Crystal  Space group  System  Functional  Remark  Result  lab value
BaGaNO  Pca2$_{1}$, No. 29  -  r²SCAN  signs depend on the cell's orientation  linear electro-optic coefficient r$_{33}$ 2.76 pm/V; linear electro-optic coefficient r$_{42}$ -2.18 pm/V; linear electro-optic coefficient r$_{13}$ -1.03 pm/V; linear electro-optic coefficient r$_{23}$ -0.53 pm/V; linear electro-optic coefficient r$_{51}$ -0.47 pm/V  -
tetragonal strontium orthotitanate (001)/orthorhombic strontium pyrotantalate (010)  -  -  r2SCAN+rVV10 with HSE06 band edges  -  VBM of the film relative to the substrate 1.57 eV; CBM of the film relative to the substrate 0.74 eV  -
orthorhombic tridymite (silicon dioxide)  C222$_{1}$, No. 20  -  r²SCAN  -  min. optical phonon freq. at Γ (imag. as negative) 51.81 cm-1  -
Fe$_{6}$NiPt$_{12}$  R$\bar{3}$, No. 148  -  r²SCAN  -  μ$_{0M}$ 1.08 T; Fermi-level spin polarization -54 %  -
AsGa$_{2}$P$_{5}$Sb$_{4}$  P3m1, No. 156  constrained to the Ga$_{2}$Al$_{4}$P$_{5}$As lattice  r²SCAN  -  mean density of states in a window of roughly ±0.4 eV centred on E$_{F}$ 0.391 states/eV per atom  -
trimanganese tetroxide  I4$_{1}$/amd, No. 141  transition: Néel  HSE06 fit to orders  -  Curie-Weiss temperature from HSE06 energy mapping -332 K  Curie-Weiss temperature = -530 K
Cd$_{3}$GaLa$_{4}$  R$\bar{3}$m, No. 166  -  HSE06  -  volume 29.8 Å³ per atom  -
AgLa$_{4}$MgZn$_{2}$  R$\bar{3}$m, No. 166  -  r²SCAN  metallic, and in good metals electrons carry most of the heat  K/G 2.42; v$_{l}$ 3.43 km/s; shear wave velocity 1.77 km/s; average sound velocity 1.98 km/s; Debye characteristic temperature 194 K; amorphous limit of the lattice thermal conductivity 0.42 W/mK  -
RuScSn  P4/nmm, No. 129  -  r²SCAN  -  plasma energy 3.58 eV; root-mean-square Fermi velocity 4.07 ×10⁵ m/s; product of resistivity and mean free path 16.5 ×10⁻¹⁶ Ω m²; lowest Drude plasma frequency 2.66 eV; ħω_p (max) 3.96 eV; ρλ along the most favorable axis 13.5 ×10⁻¹⁶ Ω m²  -
Ca$_{2}$NbO$_{6}$V  P2$_{1}$/c, No. 14  -  r2SCAN+U and HSE06  -  wavenumber ν̃ of the most intense IR line 264 cm-1; highest infrared intensity among the vibrational modes 2189 km/mol; ΣI_IR 13877 km/mol; wavenumber of the highest-lying longitudinal polar phonon 784 cm-1  -
CrFe$_{3}$  Pm$\bar{3}$n, No. 223  -  PBEsol+DMFT  -  calculated band gap 0.00 eV  -
GeMgO$_{6}$Te  P$\bar{3}$1c, No. 163  germanium antisite on the tellurium site (Ge$_{\mathrm{Te}}$)  DD-RSH-CAM  -  trap level E$_{t}$ − E$_{v}$ (-/2-) 3.63 eV; trap depth E$_{c}$ − E$_{t}$ (-/2-) 2.95 eV  -
Sr2AuAsO6  C2/m  +1.5% biaxial strain in the (010) plane  HSE06  doubtful  orientationally averaged effective hole mass (harmonic average) 3.217 m_e  -
CoSn$_{2}$Y  Cmcm, No. 63  -  PBEsol  -  calculated band gap 0.00 eV  -
B$_{2}$MnW$_{2}$  P4/mbm, No. 127  (110) slab, top layer B, then W$_{2}$B$_{2}$  r²SCAN  -  work function 4.99 eV  -
Ag4SbSe4  C2/m  -  r2SCAN+rVV10  -  DOS(E$_{F}$) 0.31 per eV per atom  -
InS$_{3}$Sc  P2$_{1}$/m, No. 11  holes in the valence band  HSE06 + spin-orbit coupling  -  Seebeck coefficient at 600 K and a carrier concentration of 1e+18 cm⁻³ 599 μV/K; Seebeck coefficient at 600 K and a carrier concentration of 1e+19 cm⁻³ 402 μV/K; Seebeck coefficient at 600 K and a carrier concentration of 1e+20 cm⁻³ 214 μV/K; Seebeck coefficient at 600 K and a carrier concentration of 1e+21 cm⁻³ 87 μV/K  -
As$_{2}$BaIr$_{2}$  I4/mmm, No. 139  -  HISS  without LO-TO splitting  highest Γ-point phonon frequency 279 cm-1  -
Fe$_{3}$La$_{2}$  P$\bar{3}$m1, No. 164  -  r2SCAN+rVV10  -  orbital-resolved DOS at E$_{F}$ for La 5d (eV⁻¹ per La atom) 0.74; orbital-resolved DOS at E$_{F}$ for La 4f (eV⁻¹ per La atom) 0.081; orbital-resolved DOS at E$_{F}$ for Fe 3d (eV⁻¹ per Fe atom) 0.74  -
HfSnS3  Cmc21  -  r2SCAN+rVV10  -  calculated band gap 1.36 eV  -
Mg2PdAl3  R-3m  -  r²SCAN  -  ⟨V$_{Bader}$⟩(Mg) 6.5 Å³; ⟨V$_{Bader}$⟩(Pd) 32.2 Å³; ⟨V$_{Bader}$⟩(Al) 19.3 Å³  -
YPdCu2AuPb  Cm  -  r²SCAN  -  crystallographic density D$_{x}$ 11.30 g/cm3; E$_{hull}$ (compound itself excluded from the hull) 84 meV atom⁻¹; E$_{coh}$ 4.12 eV per atom; D(E$_{F}$) 0.072 per eV per atom  -
strontium dialuminate  C2/c, No. 15  (001) slab, top layer O, then O and O  r²SCAN  -  out-of-plane displacement of outer oxygen atoms (positive away from the slab centre) -0.23 Å  -
Ge$_{2}$Nb$_{2}$TaTi  P4mm, No. 99  -  SevenNet-0 (machine-learned potential)  -  min. optical phonon freq. at Γ (imag. as negative) 95.21 cm-1  -
Ta2O5  C2/m  -  B1WC  doubtful: a label or description may not fit the structure that was computed  calculated lowest direct bandgap 4.683 eV  Ta2O5 (Amm2): band gap = 4.0 eV (powder, diffuse reflectance)
MnO$_{4}$Zr  P2/c, No. 13  -  r2SCAN+U and HSE06  -  wavenumber of the highest-lying longitudinal polar phonon 780 cm-1  -
Co3Zn2Ga2  R-3m  -  r²SCAN  -  ⟨V$_{Bader}$⟩(Co) 12.4 Å³; ⟨V$_{Bader}$⟩(Zn) 13.7 Å³; ⟨V$_{Bader}$⟩(Ga) 12.7 Å³  -
B$_{4}$MoNi$_{2}$  Immm, No. 71  -  r²SCAN  -  bulk resistivity times mean free path along the axis where the product is largest 20.0 ×10⁻¹⁶ Ω m²  -
MgPd2Bi  P4/mmm  -  r²SCAN  -  orbital-resolved DOS at E$_{F}$ for Pd 4d (eV⁻¹ per Pd atom) 0.21; orbital-resolved DOS at E$_{F}$ for Bi 6s (eV⁻¹ per Bi atom) 0.030; orbital-resolved DOS at E$_{F}$ for Bi 6p (eV⁻¹ per Bi atom) 0.51  -
Y5Se  Cm  -  r²SCAN  -  interstitial electron count per f.u. 0.27  -
Ag$_{2}$F$_{6}$Pd  P4$_{2}$/mnm, No. 136  (110) slab, top layer F, then 2 F  r²SCAN  -  azimuthally averaged tensile surface stress 0.7 N/m  -
fcc platinum(100) on top of orthorhombic strontium hafnate (010)  -  -  r2SCAN+rVV10  -  shortest interatomic distance across the interface 2.08 Å; interface dipole Δ 1.47 eV  -